First-principles data

* ClK: r2SCAN+rVV10 computed band gap E_g 5.82 eV; vs lab value: band gap = 8.5 eV (NaCl structure, approximate value)
* stishovite (O2Si): r2SCAN+D4 computed band gap E_g 6.45 eV; vs lab value: optical gap = 8.75 eV (single crystal, 290 K, optical absorption threshold)
* CePtAl4 (space group Cmcm): r2SCAN computed band gap E_g 0.00 eV
* BiCs2HRb2 (space group No. 36): HSE06 computed band gap E_g 1.03 eV